First-principles data

As measured, CuSbS2 (orthorhombic chalcostibite, Pnma) has a highest zone-centre phonon of 332 cm⁻¹ (film, Raman spectroscopy). Calculations on chalcostibite CuSbS2 (space group Pnma) (-0.5% uniaxial strain along [001]) with PBEsol (remark: without LO-TO splitting) yield a top optical phonon of 343 cm-1.
Calculations on Ti$_4$AlSiC$_2$ (space group P$\bar{6}$m2) with MACE-MPA-0 (machine-learned potential) (remark: without LO-TO splitting) yield a top optical phonon of 572 cm-1.
Calculations on Ga4NAs2Sb (space group I-4) with PBEsol (remark: without LO-TO splitting) yield a top optical phonon of 506 cm-1.
With r2SCAN, we obtain for Ra$_2$LaSbO$_6$ (space group R$\bar{3}$) (cell parameters taken from Ra$_2$LaBiO$_6$) (remark: doubtful; without LO-TO splitting) a top optical phonon of 665 cm-1.
Calculations on orthorhombic perovskite strontium hafnate (space group Pnma) with r2SCAN (remark: without LO-TO splitting) yield a top optical phonon of 814 cm-1.
Calculations on AgCoCrF6 (space group P-31c) with r2SCAN+U (remark: without LO-TO splitting) yield a top optical phonon of 576 cm-1.
Calculations on Cs2AuH5 (space group I4mm) with r2SCAN (remark: without LO-TO splitting) yield a top optical phonon of 2075 cm-1.
Calculations on RuNbO$_4$ (space group I4$_1$md) with r2SCAN (remark: without LO-TO splitting) yield a top optical phonon of 798 cm-1.
Calculations on CaInF$_5$ (space group C2/c) with r2SCAN (remark: without LO-TO splitting) yield a top optical phonon of 581 cm-1.
With PET-MAD-S 1.6 (machine-learned potential), we obtain for B$_7$P$_2$Bi$_3$Sb$_2$ (space group R3m) (remark: without LO-TO splitting) a top optical phonon of 746 cm-1.
With SOGGA, we obtain for Cd5BeSe4Te2 (space group P3m1) (remark: without LO-TO splitting) a top optical phonon of 513 cm-1.
With HSE06, we obtain for TlVTe$_3$ (space group C222$_1$) (remark: without LO-TO splitting) a top optical phonon of 306 cm-1.
Calculations on Tl2TeS4 (space group C2/m) with rev-vdW-DF2 (remark: without LO-TO splitting) yield a top optical phonon of 293 cm-1.
Measurements on MgF2 (P42/mnm) find a highest zone-centre phonon of 515 cm⁻¹ (polarized Raman scattering at room temperature). Calculations on tetragonal magnesium fluoride with rVV10 (remark: without LO-TO splitting) yield a top optical phonon of 503 cm-1.
With SevenNet-0 (machine-learned potential), we obtain for PtNiGe2Si2 (space group R-3m) (remark: without LO-TO splitting) a top optical phonon of 250 cm-1.
Calculations on Cu2CdSnTeSe3 (space group Cm) with r2SCAN+rVV10 (remark: without LO-TO splitting) yield a top optical phonon of 225 cm-1.